Compound & Space group & Case & Functional & Remark & Calculated bandgap energy [eV] & observed \\
\hline
ZrPbO$_{3}$ & Amm2, no. 38 & - & HSE06 & - & 3.7 & - \\
C-type Tb$_{2}$O$_{3}$ & - & - & r2SCAN & 4f levels left out & 4.5 & band gap = 3.8 eV (optical edge) \\
Co$_{2}$CaKCl$_{8}$ & P-1, no. 2 & - & HSE06 & - & 0.4 & - \\
UCs$_{2}$Te$_{3}$O$_{12}$ & R-3m, no. 166 & - & HSE06 & - & 0.0 & - \\
OsK$_{2}$O$_{2}$F$_{4}$ & C2/m, no. 12 & - & rev-vdW-DF2 & - & 1.3 & - \\
inverse perovskite Sr$_{3}$GeO & Pnma, no. 62 & +2.4% strain along [010], no Poisson relaxation & PBEsol0 & doubtful: the k-mesh, or the interpolation on it, may be too coarse & 1.4 & - \\
C15H13ClN2O3 & P-1 & - & HSE06 & - & 2.8 & - \\
Ni$_{2}$BaGe & Pmmn, no. 59 & - & r2SCAN & - & 0.0 & - \\
MgYCo2Cu2 & Imm2 & - & WC & - & 0.0 & - \\
CdTiCl6 & R-3 & - & HSE06 & - & 3.0 & - \\
CsGdAuTe3 & Cmcm & - & HSE06 & - & 0.0 & - \\
PdSn3P4 & Amm2 & - & HSE06 & - & 0.0 & - \\